Computed values

crystal, space group, system, method, remark, result, lab value
magnesium tin arsenide MgSn₂As₂, -, "(112̄0)-oriented film, about 8 Å thick (on the ordered crystal's own axes), with Pb for the outermost Sn", HSE06, -, computed energy band gap 0.39 eV, -
AuCu3-type TmIn₃(110) on chalcopyrite CuInTe₂(110), -, -, r2SCAN+rVV10, -, closest atomic contact across the interface 2.61 Å; interface dipole potential step ΔV -0.908 eV, -
Li2CuW2O8, P-1, -, r2SCAN, -, distance between the nearest tungsten and oxygen atoms 1.78 Å; distance between the nearest copper and oxygen atoms 1.91 Å; distance between the nearest lithium and oxygen atoms 1.99 Å, -
V2O5, Pnma, -, r2SCAN+rVV10 and r2SCAN, -, hole Fröhlich parameter αh 2.32; binding energy of the hole polaron 253 meV; hole-polaron mass m_pol 4.9 m_e; effective LO phonon energy ħω_LO 106 meV, -
intermetallic Ta₂Co₂Ir₃Rh, "Fmmm, orthorhombic", -, MACE-MPA-0 (machine-learned potential), -, lowest zone-center optical phonon frequency (negative if imaginary) 50.09 cm^-1, -
copper gallium aluminum selenide Cu₃GaAl₂Se₆, "C2, monoclinic", H in an interstitial position (Hᵢ), r2SCAN with HSE06 band edges, -, (+/−) charge transition level above the VBM 0.99 eV; (+/−) charge transition level below the CBM 0.93 eV, -
ZrSiTe, P4/nmm, holes, r2SCAN+SOC, "The undoped crystal's own electrons and holes change the coefficient by 10 μV/K or more up to 10²¹ per cm³ at 300 K, up to 10²¹ at 600 K and up to 10²¹ at 900 K, and the second set's often at heavier doping and lower temperature too. Those values, of which some even have their sign reversed, hang on the overlap, and on giving electrons and holes the same relaxation time. r2SCAN can close a real gap. HSE06 gives these bands no gap", thermopower at 900 K for a doping level of 1e+18 cm⁻³ -8 μV K⁻¹; thermopower at 900 K for a doping level of 1e+19 cm⁻³ -8 μV K⁻¹; thermopower at 900 K for a doping level of 1e+20 cm⁻³ -8 μV K⁻¹, -
C₁₂H₈CuN₂O₄, "C2/c, monoclinic", -, r2SCAN+rVV10, -, ΔEf -0.28 eV/atom, -
Mg2ZrNi9, R-3m, -, r2SCAN+SOC, -, mL(Zr) with spins along the c direction -0.003 Bohr magnetons, -
non-crystalline Nb₂O₅, -, "Ni in an interstitial position (Niᵢ), mean over sites", HSE06, this method missed its lab check; a learned potential made the glass, vertical transition level (+3 → +2) relative to the valence band maximum 2.59 eV; vertical (Franck–Condon) +3 → +2 transition level below the CBM 1.72 eV; vertical transition level (+1 → +2) relative to the valence band maximum 2.11 eV; vertical (Franck–Condon) +1 → +2 transition level below the CBM 2.20 eV, -
gallium tin telluride Ga₂SnTe, "I4̄2d, tetragonal", -, r2SCAN+rVV10, -, bulk elastic modulus 47 GPa, -
indium titanium oxide In₂Ti₂O₇, "C2/m, monoclinic", vacant Ti site (VTi), r2SCAN with HSE06 band edges, further charges may be stable, (0/−) charge transition level above the VBM 2.47 eV; (0/−) charge transition level below the CBM 2.39 eV; (−/2−) charge transition level above the VBM 2.71 eV; (−/2−) charge transition level below the CBM 2.16 eV; (2−/4−) charge transition level above the VBM 3.15 eV; (2−/4−) charge transition level below the CBM 1.72 eV, -
bismuth nickel titanium oxide BiNi₂TiO₆, "P1, triclinic", -, r2SCAN+U+rVV10, -, net spin moment 0.00 μB per atom, -
zinc germanium nitride (ZnGeN₂), "I4̄2d, tetragonal", at 300 K, r2SCAN, -, phonon frequency at which cumulative κ_lat reaches 50% of the total 79 cm^-1; phonon frequency at which cumulative κ_lat reaches 90% of the total 166 cm^-1, -
Cs4SeTe, R-3m, -, PBEsol, -, total (electronic + ionic) dielectric constant 6.6, -
intermetallic DyAuSn, "P6₃mc, hexagonal", -, r2SCAN, -, per-atom electron population of the occupied Sn(5p) states 3.2; band center ε_5p − EF of occupied Sn states -3.30 eV, -
Pb₃SnSSe₃, "Pmm2, orthorhombic", "neutral vacant Se site (VSe) (site 3 of 3), 32-atom cell", r2SCAN0, -, computed largest spacing between adjacent energy levels near the Fermi level 1.154 eV; computed E_LUMO − E_HOMO 1.154 eV, -
BaHgS2, Pmc21, -, B3LYP, -, computed energy band gap 2.30 eV, -
cerium ruthenium germanide CeRu₂Ge₂, "I4/mmm, tetragonal", -, r2SCAN, -, crystallographic density Dx 8.87 g cm⁻³; energy above the lowest-energy combination of other phases -66 meV/atom; E_coh 5.58 eV/atom; electronic DOS g(EF) 0.58 per eV per atom, -
manganese scandium indium telluride MnScInTe₃, "P2₁/m, monoclinic", -, r2SCAN+rVV10, -, maximum local spin magnetic moment μ_spin within a sphere 4.18 Bohr magnetons, -
CdAlSiN₃, "P2₁, monoclinic", +3% biaxial strain in the (100) plane, PBEsol, -, strain energy 22.81 meV/atom; average in-plane stress (tensile positive) 10.55 GPa, -
silver copper tantalum selenide AgCu₂TaSe₄, "P4̄2m, tetragonal", "(001) facet, a half-occupied layer of Ag termination above 2 Se, from the bulk band edges", HSE06, -, surface ionization potential 4.69 eV, -
sodium copper aluminum phosphide Na₂CuAlP₂, "Ibam, orthorhombic", -, r2SCAN, -, cell volume per atom 17.9 Å³ per atom, -
Nb3NiAl3Si2, P-62m, -, r2SCAN, -, Nb 4d partial density of states at the Fermi level per eV per Nb atom 0.43; Ni 3d partial density of states at the Fermi level per eV per Ni atom 0.11; Al 3p partial density of states at the Fermi level per eV per Al atom 0.056; Si 3p partial density of states at the Fermi level per eV per Si atom 0.023, -
intermetallic Y₆RuRh₅, "Cmmm, orthorhombic", -, r2SCAN, -, Y 4d partial density of states at the Fermi level per eV per Y atom 0.27; Ru 4d partial density of states at the Fermi level per eV per Ru atom 0.36; Rh 4d partial density of states at the Fermi level per eV per Rh atom 0.34, -
KLi4NbO5, P-1, "Nb on Li's site, site 2i at 0.39 0.66 0.11", HSE06, -, (4+/3+) charge transition level above the VBM 2.94 eV; (4+/3+) charge transition level below the CBM 2.66 eV; (3+/2+) charge transition level above the VBM 3.40 eV; (3+/2+) charge transition level below the CBM 2.19 eV; (2+/+) charge transition level above the VBM 3.46 eV; (2+/+) charge transition level below the CBM 2.14 eV, -
intermetallic TaNbPd₂, "P4/mmm, tetragonal", -, MACE-MPA-0 (machine-learned potential), -, lowest zone-center optical phonon frequency (negative if imaginary) 103.4 cm^-1, -
barium metasilicate (BaSiO₃), "P2₁2₁2₁, orthorhombic", electrons in the conduction band, HSE06+SOC, -, thermopower at 300 K for a doping level of 1e+18 cm⁻³ -386 μV K⁻¹; thermopower at 300 K for a doping level of 1e+19 cm⁻³ -197 μV K⁻¹; thermopower at 300 K for a doping level of 1e+20 cm⁻³ -60 μV K⁻¹, -
rubidium cerium copper selenide RbCeCuSe₃, "Cmcm, orthorhombic", -, r2SCAN+rVV10, -, electron effective mass for density of states calculations 22 m_e; NC (300 K) 2.5e+21 per cm³; energy separation to the next conduction band 0.00 eV; hole effective mass mh* 1.8 m_e; mh* (DOS) 4.2 m_e; effective DOS Nv (T = 300 K) 2.2e+20 per cm³, -
intermetallic Mg₃MnPd₄, "P4/mmm, tetragonal", -, r2SCAN, -, distance between the nearest magnesium and palladium atoms 2.71 Å; distance between the nearest manganese and palladium atoms 2.71 Å, -
TaON, C2/m, -, r2SCAN, -, phonon frequency ω of the mode with the highest Raman intensity 118 cm^-1; percentage contribution of the strongest mode to the total integrated Raman intensity 29; scattering efficiency of the strongest Raman line 2200 ×10⁻⁹ per cm per sr; combined scattering efficiency of all Raman-active modes 7300 ×10⁻⁹ per cm per sr; Tr(ε∞)/3 6.71, -
rock-salt titanium monocarbide, "Fm3̄m, cubic", -, PBE0, -, cell volume per atom 10.0 Å³ per atom, volume = 10.13 Å³/atom (diffraction)